tetragonal Zr2VRu5B2 [P4/mbm] by r2SCAN -> real relative permittivity (n² − k²) at 633 nm 14, absorptive part ε2 of the complex permittivity for 633 nm light 34
monoclinic ScNbO4(110) covered by cubic TiRu(110) by r2SCAN+rVV10 with HSE06 band edges (remark: this method failed a lab check: a barrier's change between two metals on one substrate) -> Schottky barrier Φn 0.84 eV, Schottky barrier Φp 4.30 eV
BaPb5S6 [C2/m] by r2SCAN+rVV10 -> Vzz at the Ba nucleus -1.73 ×10²¹ V/m², barium electric field gradient (EFG) asymmetry parameter 0.02, absolute value of the nuclear quadrupole coupling constant of barium 9.87 MHz, highest pure quadrupole resonance frequency of barium 4.93 MHz
orthorhombic Pd4GeAs [Pnma] by r2SCAN -> density of states at the Fermi energy 0.33 per eV per atom
tetragonal Fe5Al [P4/mmm] by r2SCAN -> μ_0M_s 2.04 T, spin polarisation at the Fermi level -48 %
tetragonal Ti4RhCu [P4/mmm] by r2SCAN (remark: metallic, and in good metals electrons carry most of the heat) -> electronic contribution to the thermal conductivity at 300 K (Wiedemann–Franz law) 31 W/m-K, K/G 2.14, longitudinal wave speed cL 6.15 km s⁻¹, shear wave velocity 3.30 km s⁻¹, average sound velocity 3.68 km s⁻¹, Debye temperature (ΘD) 442 K, minimum lattice thermal conductivity 1.2 W/m-K
amorphous Zr-Cu alloy (42 at.% Cu, balance Zr) by r2SCAN (remark: a learned potential made the glass) -> ρ 7.211 g/cm^3, ⟨CN⟩ 12.19, average bond distance 2.960 angstrom, ΔE_form -0.025 eV/atom
monoclinic TlCaMnBr5 [C2/c] by r2SCAN + SOC -> magnetocrystalline anisotropy K 0.039 MJ/m³, E_MCA 0.066 meV per magnetic atom
BaDy2S4 [Pnma], (100) surface, ending in Ba over S, from the bulk band edges by HSE06 (remark: 4f levels left out) -> surface electron affinity (EA) 2.2 eV
hexagonal Sc2NbZn6 [P6/mmm] by r2SCAN -> real relative permittivity (n² − k²) at 633 nm -0.32, absorptive part ε2 of the complex permittivity for 633 nm light 15
zinc-blende CdSe [F-43m] by PBE+D3 -> atomic volume 29 Å³ per atom [expt.: CdSe (P63mc): volume 28.05 Å³/atom (diffraction)]
tetragonal ordered BeGe0.5Si0.5P2 [I-4], phosphorus-site oxygen (O_P), under the most favorable growth conditions for the defect by r2SCAN with HSE06 band edges -> defect formation energy with EF halfway between the VBM and CBM 3.20 eV
rock-salt LaO by r2SCAN (remark: the crystal is unstable) -> energy liberated by reaction with solid Al 1.34 eV per Al atom
orthorhombic MnFeSi [Pnma] by r2SCAN -> Vzz at the Mn nucleus 2.05 ×10²¹ V/m², manganese electric field gradient (EFG) asymmetry parameter 0.50, absolute value of the nuclear quadrupole coupling constant of manganese 16.4 MHz, highest pure quadrupole resonance frequency of manganese 4.70 MHz, Vzz at the Fe nucleus -2.30 ×10²¹ V/m², iron electric field gradient (EFG) asymmetry parameter 0.05
hexagonal HfFeSb [P-62m] by r2SCAN -> mass density 10.9 g/cm^3
rhombohedral ScC3O6H3 [R3m], using the YC3O6H3 cell parameters by r2SCAN -> minimum optical phonon frequency ω_min at the Γ point (imaginary modes negative) 138.2 1/cm, ⟨ε∞⟩ 3.219, zero-frequency electronic refractive index (directional average) 1.794, double refraction (ne − no) -0.114
monoclinic Na2Cu2ZrS4 [C2/m], vacancy on the sulfur sublattice (V_S), Wyckoff 4i, x = 0.2, y = 0, z = 0.2, growth conditions giving the defect its lowest formation energy by r2SCAN with HSE06 band edges (remark: further charges may be stable) -> defect formation energy with EF halfway between the VBM and CBM 1.68 eV
BaNdCo2O5 [P4/mmm] by r2SCAN+U -> Vzz at the Ba nucleus 8.36 ×10²¹ V/m², barium electric field gradient (EFG) asymmetry parameter 0.01, absolute value of the nuclear quadrupole coupling constant of barium 47.7 MHz, highest pure quadrupole resonance frequency of barium 23.9 MHz, Vzz at the Co nucleus 4.91 ×10²¹ V/m², cobalt electric field gradient (EFG) asymmetry parameter 0.05
monoclinic Li4RhSnO6 [C2] by r2SCAN -> atomic volume 10 Å³ per atom
tetragonal Ti2Ni2GaSb(001) surface [I-42d], Ti termination above GaSb and, on the other side, 2 Ni termination above Ti by r2SCAN -> average surface energy 2.17 J/m2, isotropic part of the mean tensile surface stress 2.1 N/m
TiFePdGa [F-43m] by r2SCAN -> net magnetic moment μ 0.0 μ_B/atom
monoclinic C8H4N2 [P21/c] by r2SCAN+rVV10 -> linear pressure coefficient of Eg -221 meV/GPa, computed bandgap volume deformation potential αV 2.64 eV, computed derivative of the smallest direct gap with respect to ln V 2.64 eV, bulk modulus −V(∂P/∂V) 11.9 GPa
monoclinic Sr3YCo2O8 [Pm] by r2SCAN+U -> resistivity–mean free path product along the worst axis 689 ×10⁻¹⁶ Ω m², transport spin polarization Pt 100 %
film of Cu on AlSb(001) by r2SCAN -> interface energy 0.83 J/m2